First-principles data

a learned potential, on a structure that the potential relaxed and DFT didn't run on MoMgNa₄N₄ (No. 23) finished: V_MLIP (MLIP-relaxed geometry, not DFT-relaxed) = 14.78 A^3/atom, MLIP formation energy (MLIP-relaxed structure, no DFT relaxation) = -0.389 eV atom⁻¹, MLP-predicted formation energy with respect to competing phases for a structure relaxed by the MLP only, without DFT = 49 meV per atom
a learned potential, on a structure that the potential relaxed and DFT didn't run on CuTiSiP (No. 129) finished: V_MLIP (MLIP-relaxed geometry, not DFT-relaxed) = 13.56 A^3/atom, MLIP formation energy (MLIP-relaxed structure, no DFT relaxation) = -0.570 eV atom⁻¹, MLP-predicted formation energy with respect to competing phases for a structure relaxed by the MLP only, without DFT = 60 meV per atom
a learned potential, on a structure that the potential relaxed and DFT didn't run on TcTiPb₂O₆ (No. 12) finished: V_MLIP (MLIP-relaxed geometry, not DFT-relaxed) = 12.20 A^3/atom, MLIP formation energy (MLIP-relaxed structure, no DFT relaxation) = -1.896 eV atom⁻¹, MLP-predicted formation energy with respect to competing phases for a structure relaxed by the MLP only, without DFT = 27 meV per atom
a learned potential, on a structure that the potential relaxed and DFT didn't run on NbAlBe₂N₄ (No. 82) finished: V_MLIP (MLIP-relaxed geometry, not DFT-relaxed) = 9.78 A^3/atom, MLIP formation energy (MLIP-relaxed structure, no DFT relaxation) = -1.084 eV atom⁻¹, MLP-predicted formation energy with respect to competing phases for a structure relaxed by the MLP only, without DFT = 164 meV per atom
a learned potential, on a structure that the potential relaxed and DFT didn't run on CuLi₃O₂ (No. 12) finished: V_MLIP (MLIP-relaxed geometry, not DFT-relaxed) = 10.26 A^3/atom, MLIP formation energy (MLIP-relaxed structure, no DFT relaxation) = -1.622 eV atom⁻¹, MLP-predicted formation energy with respect to competing phases for a structure relaxed by the MLP only, without DFT = 111 meV per atom
a learned potential, on a structure that the potential relaxed and DFT didn't run on MoNb₆Ge₃B₈ (No. 156) finished: V_MLIP (MLIP-relaxed geometry, not DFT-relaxed) = 11.57 A^3/atom, MLIP formation energy (MLIP-relaxed structure, no DFT relaxation) = -0.650 eV atom⁻¹, MLP-predicted formation energy with respect to competing phases for a structure relaxed by the MLP only, without DFT = 34 meV per atom
a learned potential, on a structure that the potential relaxed and DFT didn't run on OsNiScH₆ (No. 216) finished: V_MLIP (MLIP-relaxed geometry, not DFT-relaxed) = 7.61 A^3/atom, MLIP formation energy (MLIP-relaxed structure, no DFT relaxation) = -0.192 eV atom⁻¹, MLP-predicted formation energy with respect to competing phases for a structure relaxed by the MLP only, without DFT = 80 meV per atom
a learned potential, on a structure that the potential relaxed and DFT didn't run on Sn₂MnF₆ (No. 37) finished: V_MLIP (MLIP-relaxed geometry, not DFT-relaxed) = 15.01 A^3/atom, MLIP formation energy (MLIP-relaxed structure, no DFT relaxation) = -2.541 eV atom⁻¹, MLP-predicted formation energy with respect to competing phases for a structure relaxed by the MLP only, without DFT = 33 meV per atom
a learned potential, on a structure that the potential relaxed and DFT didn't run on ordered RuGe₀.₅Si₀.₅ (No. 4) finished: V_MLIP (MLIP-relaxed geometry, not DFT-relaxed) = 13.49 A^3/atom, MLIP formation energy (MLIP-relaxed structure, no DFT relaxation) = -0.481 eV atom⁻¹, MLP-predicted formation energy with respect to competing phases for a structure relaxed by the MLP only, without DFT = 13 meV per atom
a learned potential, on a structure that the potential relaxed and DFT didn't run on NdNiGe (P4/nmm) finished: V_MLIP (MLIP-relaxed geometry, not DFT-relaxed) = 19.33 A^3/atom, MLIP formation energy (MLIP-relaxed structure, no DFT relaxation) = -0.739 eV atom⁻¹, MLP-predicted formation energy with respect to competing phases for a structure relaxed by the MLP only, without DFT = 35 meV per atom
a learned potential, on a structure that the potential relaxed and DFT didn't run on Li₄SbO₅ (No. 2) finished: V_MLIP (MLIP-relaxed geometry, not DFT-relaxed) = 9.25 A^3/atom, MLIP formation energy (MLIP-relaxed structure, no DFT relaxation) = -1.992 eV atom⁻¹, MLP-predicted formation energy with respect to competing phases for a structure relaxed by the MLP only, without DFT = 39 meV per atom
a learned potential, on a structure that the potential relaxed and DFT didn't run on K3NiMoO5 (P21) finished: V_MLIP (MLIP-relaxed geometry, not DFT-relaxed) = 19.36 A^3/atom, MLIP formation energy (MLIP-relaxed structure, no DFT relaxation) = -1.851 eV atom⁻¹, MLP-predicted formation energy with respect to competing phases for a structure relaxed by the MLP only, without DFT = 56 meV per atom
a learned potential, on a structure that the potential relaxed and DFT didn't run on Al₇Ni₃Yb₆O₂₄ (No. 220) finished: V_MLIP (MLIP-relaxed geometry, not DFT-relaxed) = 10.66 A^3/atom, MLIP formation energy (MLIP-relaxed structure, no DFT relaxation) = -3.109 eV atom⁻¹, MLP-predicted formation energy with respect to competing phases for a structure relaxed by the MLP only, without DFT = 53 meV per atom
a learned potential, on a structure that the potential relaxed and DFT didn't run on MgNi2B2 (I4/mmm) finished: V_MLIP (MLIP-relaxed geometry, not DFT-relaxed) = 9.83 A^3/atom, MLIP formation energy (MLIP-relaxed structure, no DFT relaxation) = -0.229 eV atom⁻¹, MLP-predicted formation energy with respect to competing phases for a structure relaxed by the MLP only, without DFT = 94 meV per atom
a learned potential, on a structure that the potential relaxed and DFT didn't run on Mg5Ni2Fe5O7 (P4/mmm) finished: V_MLIP (MLIP-relaxed geometry, not DFT-relaxed) = 9.90 A^3/atom, MLIP formation energy (MLIP-relaxed structure, no DFT relaxation) = -1.895 eV atom⁻¹, MLP-predicted formation energy with respect to competing phases for a structure relaxed by the MLP only, without DFT = 80 meV per atom
a learned potential, on a structure that the potential relaxed and DFT didn't run on Sn₂CaF₆ (No. 1) finished: V_MLIP (MLIP-relaxed geometry, not DFT-relaxed) = 15.40 A^3/atom, MLIP formation energy (MLIP-relaxed structure, no DFT relaxation) = -2.996 eV atom⁻¹, MLP-predicted formation energy with respect to competing phases for a structure relaxed by the MLP only, without DFT = 10 meV per atom; vs expt.: Sn2CaF6 (P-1): volume 16.73 Å³/atom (diffraction)